formula & symmetry & expt. & method & remark & result \\
\hline
V$_{2}$NbCrO$_{8}$ & Cm, No. 8 & - & r2SCAN+U & - & maximum local magnetic moment 2.41 μB; J$_{s}$ 0.47 T; energy of the lowest non-ferromagnetic order relative to the ferromagnetic state 10.5 meV per magnetic atom \\
ReMnCsCl$_{7}$ & P3m1, No. 156 & - & r2SCAN+U & the magnetic order is undecided & maximum local magnetic moment 4.24 μB; J$_{s}$ 0.00 T; energy of the lowest non-ferromagnetic order relative to the ferromagnetic state -30 meV per magnetic atom \\
Cs4CuHgO4 & C2/c & - & r2SCAN+rVV10 & the magnetic order is undecided & maximum local magnetic moment 0.57 μB; J$_{s}$ 0.04 T; energy of the lowest non-ferromagnetic order relative to the ferromagnetic state 0.0 meV per magnetic atom \\
Rh$_{3}$GdB$_{2}$ & P6/mmm, No. 191 & saturation moment per atom 1.283 μB & r2SCAN meta-GGA & - & maximum local magnetic moment 7.18 μB; J$_{s}$ 1.08 T; unsigned degree of spin polarisation at E$_{F}$ 8 %; energy of the lowest non-ferromagnetic order relative to the ferromagnetic state 15 meV per magnetic atom \\
NiMnAs & Pnma, No. 62 & - & r2SCAN+rVV10 & - & maximum local magnetic moment 3.89 μB; J$_{s}$ 1.13 T; unsigned degree of spin polarisation at E$_{F}$ 69 %; energy of the lowest non-ferromagnetic order relative to the ferromagnetic state 14.6 meV per magnetic atom \\
UBiO$_{4}$ & R-3m, No. 166 & - & r2SCAN+rVV10 & - & maximum local magnetic moment 0.88 μB; J$_{s}$ 0.14 T \\
Ir$_{11}$Gd$_{2}$B$_{7}$ & Pm, No. 6 & - & r2SCAN meta-GGA & - & maximum local magnetic moment 7.12 μB; J$_{s}$ 0.65 T; unsigned degree of spin polarisation at E$_{F}$ 9 %; energy of the lowest non-ferromagnetic order relative to the ferromagnetic state 0.0 meV per magnetic atom \\
Co$_{2}$CsSb$_{2}$ & I4/mmm, No. 139 & - & r2SCAN meta-GGA & - & maximum local magnetic moment 1.60 μB; J$_{s}$ 0.00 T; unsigned degree of spin polarisation at E$_{F}$ 0.0 %; energy of the lowest non-ferromagnetic order relative to the ferromagnetic state -68 meV per magnetic atom \\